Astatine's first ionization energy is 9.32 eV.

The measured first ionization energy of nickel is 7.64 eV.

The element vanadium has a first ionization energy of 6.75 eV.

For chromium, the first ionization energy is 6.77 eV.

The first ionization energy of the cadmium atom is 8.99 eV.

For fluorine, the first ionization energy is 17.42 eV.

Lanthanum has a first ionization energy of 5.58 eV.

The first ionization energy of the europium atom is 5.67 eV.

The first ionization energy of the xenon atom is 12.13 eV.

The first ionization energy of dysprosium is 5.94 eV.